{"compound": "BiMnFeAmO6", "space_group": "P21", "method": "r²SCAN+U", "magnetisation [T]": 0.099}
{"compound": "filled skutterudite LaOs4Sb12", "method": "DFT-r2SCAN", "remark": "metallic, and in good metals electrons carry most of the heat", "bulk over shear modulus": 1.77, "longitudinal sound speed [km/s]": 4.50, "transverse sound speed [km/s]": 2.55, "mean sound speed [km/s]": 2.84, "Debye temperature [K]": 292, "minimum lattice thermal conductivity [W/(m K)]": 0.64, "observed": "Debye temperature 270 K (single crystal, calorimetric, relaxation calorimetry)"}
{"compound": "CsPb2TiCl8", "space_group": "P-1", "method": "r²SCAN+U+rVV10", "energy above hull [meV/atom]": 40, "density [g/cm³]": 4.19, "formation energy with spin-orbit coupling [eV/atom]": -1.661}
{"compound": "Rh2Pd2Pt3", "space_group": "C2/m", "method": "DFT-r2SCAN", "mean field temperature [K]": 533, "Curie Weiss temperature [K]": 496, "magnon bandwidth [meV]": 841}
{"compound": "Ba4Hf3O10", "space_group": "I4/mmm", "system": "K on Ba's site, site 4e at 0 0 0.3", "method": "r²SCAN with HSE06 band edges", "zero phonon line (electron capture at charge 0) [eV]": 4.49, "relaxation energy (electron capture at charge 0) [eV]": 1.07, "mean phonon energy (electron capture at charge 0) [meV]": 46, "lower bound on the Huang Rhys factor (electron capture at charge 0)": 23.3, "classical barrier to nonradiative capture (electron capture at charge 0) [eV]": 2.74, "emission peak if radiative (electron capture at charge 0) [eV]": 3.42}
{"compound": "CaY2AlN", "space_group": "P4/mmm", "method": "DFT-r2SCAN", "field gradient Vzz (Ca) [×10²¹ V/m²]": -6.21, "field gradient's asymmetry (Ca)": 0.00, "quadrupole coupling size (Ca) [MHz]": 6.12, "highest NQR line (Ca) [MHz]": 1.31, "field gradient Vzz (Y) [×10²¹ V/m²]": -16.3, "field gradient's asymmetry (Y)": 0.10}
{"compound": "SrAg5", "space_group": "F-43m", "system": "Zr substituting for Sr (Zr_{Sr}), 1-in-4 replacement", "method": "LAK", "remark": "doubtful: it includes the strain energy of another functional's geometry", "substitution energy [eV]": 2.0}
{"compound": "Ta", "space_group": "Im-3m", "system": "no spin", "method": "r²SCAN+rVV10", "formation energy [eV/atom]": 0.0}
{"compound": "theta-aluminum oxide", "system": "F-vacancy pair (F_{O}–V_{O})", "method": "DFT-HSE06", "binding energy (positive if they attract) (F_O(+1) + v_O(+2) → F_O–v_O(+3)) [eV]": -0.73, "binding energy (positive if they attract) (F_O(+1) + v_O(0) → F_O–v_O(+1)) [eV]": 0.25, "binding energy (positive if they attract) (F_O(0) + v_O(0) → F_O–v_O(0)) [eV]": 0.83, "binding energy (positive if they attract) (F_O(-1) + v_O(0) → F_O–v_O(-1)) [eV]": 0.74}
{"compound": "Ir2Zn3Sn5", "space_group": "P-3m1", "method": "DFT-r2SCAN", "magnetic moment [μB/atom]": 0.0}
{"compound": "terbium calcium oxyborate", "space_group": "Cm", "method": "DFT-r2SCAN", "elastic constant (C11) [GPa]": 179, "elastic constant (C12) [GPa]": 70.1, "elastic constant (C13) [GPa]": 85.6, "elastic constant (C22) [GPa]": 183, "elastic constant (C23) [GPa]": 71.8, "elastic constant (C33) [GPa]": 169}
{"compound": "V3B4", "space_group": "Immm", "method": "DFT-r2SCAN", "highest mode slope [cm-1/GPa]": 4.4, "highest mode Gruneisen parameter": 1.39, "least Gruneisen parameter of modes from 50 cm-1": 1.13, "bulk modulus [GPa]": 290}